Calculated properties

YZrCo4 (F-43m) was studied in DFT-r2SCAN, where its plasma energy equals 3.36 eV, its vF,rms equals 3.14 ×10⁵ m/s, its λ × ρ0 equals 15.5 ×10⁻¹⁶ Ω m² and its charge-current spin polarization Pj equals 43 %. Within DFT-r2SCAN, Pt2ZnSi2 (C2/m) is found to have an interband imaginary permittivity ε″ at 0.5 eV of 8.9, an interband imaginary permittivity ε″ at 0.75 eV of 9.6, an interband imaginary permittivity ε″ at 1 eV of 13, an interband imaginary permittivity ε″ at 1.25 eV of 12, an interband imaginary permittivity ε″ at 1.5 eV of 12 and an interband imaginary permittivity ε″ at 2 eV of 20. In the lab, RbLaW2O8 (C2/m) shows a volume of 14.68 Å³/atom (diffraction). Within DFT-HSE06, RbLaW2O8 (rubidium lanthanum tungstate) (C2/m) is found to have an average volume per atom of 14.7 Å³ per atom. Within DFT-PBEsol, GdAgGe (P63/mmc) is found to have an electronic DOS in a window of about ±0.2 eV centered on the Fermi energy of 0.256 states/eV per atom, a spin polarisation near the Fermi level of 28.73 % and a largest on-site spin moment of 6.801 μ_B. ReCl6 (rhenium hexachloride) (R-3) was studied in r2SCAN+rVV10, where its magnetic moment equals 0.14 μB per atom. NaCdAs (F-43m) was studied in MACE-MPA-0 (machine-learned potential), where its minimum optical phonon frequency ω_min at the Γ point (imaginary modes negative) equals 122.7 cm^-1. Li2SrVCl6 (R3) was studied in r2SCAN+U, where its first-neighbor distance r(Li–Cl) equals 2.45 Å, its first-neighbor distance r(V–Cl) equals 2.50 Å and its first-neighbor distance r(Sr–Cl) equals 2.84 Å. Cs2CuAmCl6 (Fm-3m) was studied in r2SCAN+rVV10, where its ⟨q_Bader⟩(Cs) equals 0.87 e, its ⟨q_Bader⟩(Cu) equals 0.83 e, its ⟨q_Bader⟩(Am) equals 1.86 e and its ⟨q_Bader⟩(Cl) equals -0.74 e. Mn2BeAl (F-43m) was studied in DFT-r2SCAN, where its magnetic moment equals 0.04 μB per atom. Within DFT-r2SCAN, La2Pd3PtGa2 (P3m1) is found to have a resistivity–mean free path product along the worst axis of 25.0 ×10⁻¹⁶ Ω m². Within DFT-r2SCAN, Rh2Zn4GeSi (P-6m2) is found to have a real permittivity ε′ at 633 nm of 6.3 and an imaginary relative permittivity (2nk) at 633 nm of 12. P4/mmm FePt(100) on Cmcm DyCl3(010) was studied in r2SCAN+rVV10, where its shortest interatomic distance across the interface equals 3.05 Å and its interface dipole (ID) equals 0.229 eV.